| Crystal | Symmetry | expt. | Functional | Result |
|---|---|---|---|---|
| W3MoTe2Se6 | #187 | - | r2SCAN | refractive index n⊥ for polarisation normal to c 4.014; refractive index nc (E ∥ c) 2.613 |
| CsPO2N2H4 | #96 | - | r2SCAN | refractive index n⊥ for polarisation normal to c 1.605; refractive index nc (E ∥ c) 1.595 |
| BaAg2SiSe4 | #23 | - | r2SCAN and r2SCAN+rVV10 | refractive index for light polarized along the a axis 2.672; refractive index nb (E ∥ b) 2.584; refractive index nc (E ∥ c) 2.452 |
| Ca5Ga6O14 | #36 | - | r2SCAN | refractive index for light polarized along the a axis 1.800; refractive index nb (E ∥ b) 1.795; refractive index nc (E ∥ c) 1.796 |
| GaTe (gallium monotelluride) | #160 | - | r2SCAN and r2SCAN+rVV10 | refractive index n⊥ for polarisation normal to c 3.052; refractive index nc (E ∥ c) 2.653 |
| SrAl2SiO3N2 | #19 | - | r2SCAN | refractive index for light polarized along the a axis 1.827; refractive index nb (E ∥ b) 1.809; refractive index nc (E ∥ c) 1.798 |
| Ag3PtF7 | #8 | - | r2SCAN | refractive index nb (E ∥ b) 1.878; refractive index with the optical electric field at polar angle 69° from the z-axis and azimuthal angle 180° from the x-axis 1.887; refractive index with the optical electric field at polar angle 21° from the z-axis and azimuthal angle 0° from the x-axis 1.973 |
| Ba4Sb2O | #107 | - | r2SCAN | refractive index n⊥ for polarisation normal to c 2.843; refractive index nc (E ∥ c) 2.766 |
| Nb12WO33 | #5 | - | r2SCAN | refractive index with the optical electric field at polar angle 71° from the z-axis and azimuthal angle 180° from the x-axis 2.240; refractive index nb (E ∥ b) 2.247; refractive index with the optical electric field at polar angle 19° from the z-axis and azimuthal angle 0° from the x-axis 2.271 |
| WMo3Se8 | #187 | - | r2SCAN | refractive index n⊥ for polarisation normal to c 3.946; refractive index nc (E ∥ c) 2.579 |
| Rb2Se2 | P-62m | - | r2SCAN and r2SCAN+rVV10 | refractive index n⊥ for polarisation normal to c 1.715; refractive index nc (E ∥ c) 1.997 |
| GaAl4Sb5 | #44 | - | r2SCAN | refractive index for light polarized along the a axis 3.315; refractive index nb (E ∥ b) 3.298; refractive index nc (E ∥ c) 3.303 |
| TlZnAsO4 | P21 | - | r2SCAN | refractive index with the optical electric field at polar angle 42° from the z-axis and azimuthal angle 180° from the x-axis 1.877; refractive index with the optical electric field at polar angle 48° from the z-axis and azimuthal angle 0° from the x-axis 1.883; refractive index nb (E ∥ b) 1.885 |
| Zn2TeSe | #115 | - | r2SCAN | refractive index n⊥ for polarisation normal to c 2.680; refractive index nc (E ∥ c) 2.679 |
| t-sodium tetrathiophosphate | - | - | r2SCAN | refractive index n⊥ for polarisation normal to c 1.969; refractive index nc (E ∥ c) 1.957 |
| In3PO4 | #173 | - | r2SCAN | refractive index n⊥ for polarisation normal to c 2.427; refractive index nc (E ∥ c) 2.912 |
| Zn2SnSe4 | #82 | - | r2SCAN and r2SCAN+rVV10 | refractive index n⊥ for polarisation normal to c 2.688; refractive index nc (E ∥ c) 2.699 |
| wurtzite beryllium monosulfide | - | - | r2SCAN | refractive index n⊥ for polarisation normal to c 2.216; refractive index nc (E ∥ c) 2.239 |
| Pb2ZrTiO6 (lead zirconate titanate 50/50) | #107 | PbZr0.5Ti0.5O3 (alloy, P4mm): refractive index = 2.54 (film, ellipsometry at 633 nm) | r2SCAN | refractive index n⊥ for polarisation normal to c 2.470; refractive index nc (E ∥ c) 2.419 |
| PbZrO3 (lead(II) zirconate) | #38 | PbZrO3 (Pbam): refractive index = 2.2 (at 589 nm, greatest principal value), refractive index = 2.16 (at 589 nm, least principal value) | r2SCAN | refractive index for light polarized along the a axis 2.377; refractive index nb (E ∥ b) 2.355; refractive index nc (E ∥ c) 2.293 |
| La3WO6(BO3) | #173 | - | r2SCAN | refractive index n⊥ for polarisation normal to c 2.043; refractive index nc (E ∥ c) 2.066 |
| Y2MoSiO8 | #82 | - | r2SCAN | refractive index n⊥ for polarisation normal to c 2.102; refractive index nc (E ∥ c) 2.016 |
| BiCu2AlSe4 | I-42m | - | r2SCAN | refractive index n⊥ for polarisation normal to c 3.212; refractive index nc (E ∥ c) 2.924 |
| Sr2SnS4 | #40 | - | r2SCAN and r2SCAN+rVV10 | refractive index for light polarized along the a axis 2.189; refractive index nb (E ∥ b) 2.159; refractive index nc (E ∥ c) 2.236 |